| compound | space group | case | method | remark | result | experiment |
|---|---|---|---|---|---|---|
| Sc$_4$Ir$_7$Si$_6$(110) surface | Im-3m | outermost layer 2 Ir, subsurface 2 Si | r2SCAN | - | WF 4.88 eV | - |
| C4H5N3O2 | P1 | +1.5% uniaxial strain along [100] | rVV10 | - | average volume per atom 9.3 A^3/atom | unstrained C4H5N3O2 (P1): volume = 9.69 Å³/atom (105 K, diffraction) |
| KSr2F6 | Immm | - | r2SCAN | - | E_above_hull 51 meV atom⁻¹; energy of cohesion 4.54 eV atom⁻¹; density 3.51 g/cc | - |
| Cd$_3$ZnTe$_4$ | I-42m | mobile holes (h⁺) | r2SCAN + spin-orbit coupling | - | thermoelectric power at 300 K and a carrier density of 1e+18 cm⁻³ 467 μV K⁻¹; thermoelectric power at 300 K and a carrier density of 1e+19 cm⁻³ 273 μV K⁻¹; thermoelectric power at 300 K and a carrier density of 1e+20 cm⁻³ 108 μV K⁻¹; thermoelectric power at 300 K and a carrier density of 1e+21 cm⁻³ 31 μV K⁻¹ | - |
| Ti$_2$SnC MAX phase | - | - | revPBE+D3 | - | E$_f$ -0.80 eV atom⁻¹ | - |
| Sc6Rh5Pt | Cmmm | - | r2SCAN | - | unscreened intraband plasma energy 4.54 eV; smallest principal value of unscreened ħω_p 4.17 eV; lowest plasmon excitation energy 11.13 eV; quasi-static Q$_{LSPR}$ (−ε$_1$/ε$_2$) at 633 nm 0.64; α$_s$ (opaque sample) 40 %; daylight transmission at 10 nm thickness 48 % | - |
| La$_3$Pt$_8$Au | R3m | - | r2SCAN | - | La 5d orbital occupancy per atom 2.2; DOS-weighted average of E − E$_F$ over occupied La 5d states -3.46 eV; La 4f orbital occupancy per atom 0.2; DOS-weighted average of E − E$_F$ over occupied La 4f states -2.61 eV; Pt 5d orbital occupancy per atom 8.9; DOS-weighted average of E − E$_F$ over occupied Pt 5d states -3.35 eV | - |
| Rb$_2$NaSbO$_4$ | I-4 | - | r2SCAN | - | average electron effective mass 0.46 m0 | - |
| Pd$_7$Cu | Fm-3m | - | r2SCAN | - | unscreened intraband plasma energy 6.53 eV; lowest plasmon excitation energy 7.82 eV; quasi-static Q$_{LSPR}$ (−ε$_1$/ε$_2$) at 633 nm 0.87; α$_s$ (opaque sample) 25 %; daylight transmission at 10 nm thickness 24 %; absorptive part ε$_2$ of the interband dielectric function averaged from 800 to 2500 nm 40 | - |
| Ti3ZrBi2P2 | P-3m1 | P3m1 order with 4% unlike pairs | r2SCAN+SOC | doubtful: it includes the strain energy of another functional's geometry | E$_f$ -0.90 eV atom⁻¹ | - |
| W2MoO7 | P21 | - | r2SCAN+U+rVV10 | - | E$_f$ -2.12 eV atom⁻¹ | - |
| Rh2Te2IBr | Cm | at 300 K | r2SCAN+rVV10 | - | wavenumber below which vibrational modes carry 50% of the heat current 46 cm-1; wavenumber below which vibrational modes carry 90% of the heat current 78 cm-1 | - |
| LaRhAu$_2$ | I4/mmm | - | r2SCAN | - | bulk resistivity times mean free path along the axis where the product is largest 27.2 ×10⁻¹⁶ Ω m² | - |
| La$_3$Pt$_2$Ge$_3$ | Cmcm | - | r2SCAN | - | ε$_1$ at 633 nm 3.6; ε$_2$ at 633 nm 15 | - |
| TaPNCl$_7$ | P2$_1$/c | - | r2SCAN+rVV10 | - | E_above_hull 43 meV atom⁻¹; energy of cohesion 3.85 eV atom⁻¹; density 3.12 g/cc; heat of formation with spin-orbit effects included -1.260 eV atom⁻¹ | - |
| SiO$_2$(110) [I-42d] grown on InOF(011) | - | - | r2SCAN+rVV10 | - | smallest cross-interface atomic separation 1.64 Å | - |
| Zr$_3$SnO$_8$ | P-43m | - | QSGW | - | computed VBM–CBM gap 6.72 eV | - |
| Os/AlGaAs$_2$(001) Schottky junction | - | - | r2SCAN | - | specific interfacial energy 1.95 J/m^2 | - |
| CeZn3 | Pnma | - | r2SCAN | - | K$_0$ 62 GPa | - |
| AlSiP3 | Pnma | Si vacancy, in the growth that favours it most | r2SCAN with HSE06 band edges | - | formation energy (E$_F$ = E$_g$/2) 2.25 eV | - |
| VOCl | Pmmn | - | PBE+D3 | in its own antiferromagnetic order | magnetization M 0.00 μ_B/atom | - |
| Ca$_2$PdPtZn(010) surface | Imm2 | outermost layer Ca, subsurface PdPtZn | r2SCAN | - | mean tensile surface stress (τ$_{11}$ + τ$_{22}$)/2 1.5 N/m | - |
| Y3P2Se | I4/mmm | - | r2SCAN | - | Y 4d partial density of states at the Fermi level per eV per Y atom 0.41; P 3p partial density of states at the Fermi level per eV per P atom 0.071; Se 4p partial density of states at the Fermi level per eV per Se atom 0.059 | - |
| ZrTi2Se6 | R-3 | +4.5% biaxial strain in the (0001) plane | GFN1-xTB (tight binding) | doubtful: it relaxed to a cell whose proportions differ from the given one's by over 8%; without LO-TO splitting | maximum zone-center phonon frequency (no LO-TO splitting) 214 cm-1 | - |
| amorphous O-Zr (33.3 at.% Zr, balance O) | - | Rh substitutional on Zr (Rh$_\text{Zr}$) | HSE06 | this method missed its lab check; a learned potential made the glass | spread (1σ) across sites of the vertical defect level above E$_v$ for charge -3 to -2 0.38 eV | - |
| Cd$_3$Zn$_2$Se$_2$Te$_3$ | R3m | +0.75% biaxial strain in the (0001) plane | r2SCAN | - | lowest zone-center optical phonon frequency (negative if imaginary) 24.12 cm-1 | - |
| Cs$_3$BeF$_5$ | I4/mcm | - | r2SCAN | - | electron DOS mass m$_{de}$ 0.46 m0; electron effective density of states (Nc) at 300 K 7.8e+18 per cm³; energy distance from the lowest conduction band to the next 0.85 eV; effective mass of holes 2.7 m0; density of states effective mass of holes 17 m0; effective valence band density of states (300 K) 1.7e+21 per cm³ | - |
| C$_{20}$H$_4$F$_{10}$O$_6$ | P2$_1$/c | C vacancy defect (Vac$_\text{C}$), site 4e at 0.33 0.7 0.42, in the growth that favours it most | r2SCAN+rVV10 with HSE06 band edges | - | formation energy (E$_F$ = E$_g$/2) -0.05 eV | - |
| MgGa$_2$SnN$_4$ | I-42m | at 600 K | r2SCAN | - | a-axis phonon thermal conductivity κ$_{ph}$ 29 W m-1 K-1; κ$_L$ along b 29 W m-1 K-1; c-axis lattice thermal conductivity 31 W m-1 K-1 | - |
| Cs$_2$TaBr$_2$I$_4$ | C2/m | K substitutional on Cs (K$_\text{Cs}$), 1 in 8 | WC | - | DOS within ~0.4 eV of E$_F$ 0.749 states/eV per atom | - |
| F-43m ScPdSb(110) on F-43m AlAs(110) | - | - | r2SCAN+rVV10 with HSE06 band edges | - | valence band offset (ScPdSb relative to AlAs) 1.25 eV; conduction band offset (ScPdSb relative to AlAs) -0.328 eV | - |
| In$_2$B$_2$AsSb$_3$ | Pmm2 | - | PBEsol | - | lowest zone-center optical phonon frequency (negative if imaginary) 31.95 cm-1 | - |